Calculated properties

Q: What does r2SCAN give for monoclinic B2O4Sr [P21/c]?
A: The elastic constant (C11) is 173 GPa, the elastic constant (C12) is 76.1 GPa, the elastic constant (C13) is 73.7 GPa, the elastic constant (C22) is 260 GPa, the elastic constant (C23) is 59.3 GPa and the elastic constant (C33) is 247 GPa.

Q: What does r2SCAN+D3(BJ) give for monoclinic GaS5SrTa [C2/c]?
A: The hole mass (harmonic mean over directions) is 0.291 m_e.

Q: What does r2SCAN give for tetragonal AlGeNi6 [P4/mmm]?
A: The bulk modulus is 209 GPa.

Q: What does HSE06+D3 give for α-CF4 [C2/c] (at 1 GPa) (remark: doubtful: the pseudopotential, basis or grid may have caused an error)?
A: The lattice constant a is 8.262 Å, the lattice constant b is 4.148 Å, the lattice constant c is 8.073 Å, the density is 2.417 g/cm³ and the change in volume is -9.877 %.
Experiment gives CF4 (C2/c) a = 8.435, b = 4.32, c = 8.48 Å (diffraction, on the paper's own axes).

Task: estimate the r2SCAN result for tetragonal In2NiSn4Sr2 [I4/mmm].
Answer: bulk modulus 52 GPa

Q: What does PBEsol give for tetragonal HfPdPtZn [I-4m2]?
A: The lowest optical phonon at the zone centre (negative if imaginary) is 113.2 cm⁻¹.

Task: estimate the r2SCAN result for monoclinic Fe3HfSi2 [C2/m].
Answer: nearest neighbours (Fe–Si) 2.23 Å, nearest neighbours (Fe–Fe) 2.42 Å and nearest neighbours (Hf–Si) 2.80 Å

Task: estimate the r2SCAN result for monoclinic Bi3O5Ti10 [C2/m].
Answer: formation energy -1.6 eV per atom